Computed values

In the lab, SrS (Fm-3m) at ambient pressure shows a volume of 27.27 Å³/atom (diffraction). At the r2SCAN meta-GGA level, rock-salt SrS (P = 8 GPa) shows a volume of 24.6 Å³/atom.
According to r2SCAN+D4, TaSeS [P3m1] has a volume of 21.3 Å³/atom.
At the r2SCAN+U+rVV10 level, MnTi2Cl6 [P-3m1] shows a volume of 22.9 Å³/atom.
According to r2SCAN meta-GGA, Pb4PrTe5 [R-3m] has a volume of 35.3 Å³/atom.
At the r2SCAN meta-GGA level, SrHg3 [P63/mmc] shows a volume of 27.3 Å³/atom.
At the r2SCAN meta-GGA level, U2RhC2 [I4/mmm] shows a volume of 15.2 Å³/atom.
According to r2SCAN+rVV10, TlLaSe2 [Fd-3m] has a volume of 31.5 Å³/atom.
Experimentally, unstrained CaGaSiH (P3m1) has a volume of 17.26 Å³/atom (diffraction). According to MACE-MPA-0 (machine-learned potential), CaGaSiH [P3m1] (-1.5% biaxial strain in the (0001) plane) has a volume of 16.6 Å³/atom.
In the lab, Rb (Im-3m) shows a volume of 88.56 Å³/atom (90 K, diffraction). According to DFT (PBE), bcc Rb has a volume of 91.0 Å³/atom.
Experimentally, unstrained SiC (P63mc) has a volume of 10.34 Å³/atom (diffraction). According to PET-OMat-S+D3(BJ) (machine-learned potential), 2H-SiC [P63mc] (ε_biax = -1% in the (10-10) plane) has a volume of 10.1 Å³/atom.
According to DFT (PBE), SrCa2Br6 [C2/m] has a volume of 39.2 Å³/atom.
At the EAM (force field) level, Ti2W3 [Fmmm] (ε_biax = -0.75% in the (010) plane) shows a volume of 16.4 Å³/atom.
According to DFT (PBE), TiFe6Co3 [P4/mmm] has a volume of 11.9 Å³/atom.
At the r2SCAN+rVV10 level, RbScCl3 [P63/mmc] shows a volume of 26.2 Å³/atom.
According to r2SCAN meta-GGA, Ca3Sc2Ti3O12 [P1] has a volume of 11.2 Å³/atom.
According to DFT (PBE), KTiMnH7 [C2/m] has a volume of 9.1 Å³/atom.
At the r2SCAN meta-GGA level, Ti2MoB2 [Cmmm] shows a volume of 11.5 Å³/atom.
According to r2SCAN+rVV10, CrWO6 [P21] has a volume of 12.7 Å³/atom.
In experiments on unstrained CoSi2 (Fm-3m), the volume is 12.87 Å³/atom (diffraction). At the DFT-LDA level, fluorite-type CoSi2 [Fm-3m] (-1% uniaxial strain parallel to [110]) shows a volume of 12.2 Å³/atom.
At the r2SCANh level, LiAgNiF6 [P42nm] shows a volume of 11.4 Å³/atom.
When SrAg2Si2 (I4/mmm) is measured, the volume is 20.11 Å³/atom (diffraction). According to r2SCAN meta-GGA, SrAg2Si2 [I4/mmm] has a volume of 20.2 Å³/atom.
As measured, Ti2N (P42/mnm) has a volume of 12.37 Å³/atom (diffraction). According to PET-OMAD-S (machine-learned potential), epsilon-Ti2N [P42/mnm] has a volume of 12.0 Å³/atom.
Experimentally, BaSnS2 (P21/c) has a volume of 28.57 Å³/atom (diffraction). According to r2SCAN+rVV10, BaSnS2 [P21/c] has a volume of 28.0 Å³/atom.
At the r2SCAN meta-GGA level, Zr(TeO3)2 [P21] shows a volume of 16.4 Å³/atom.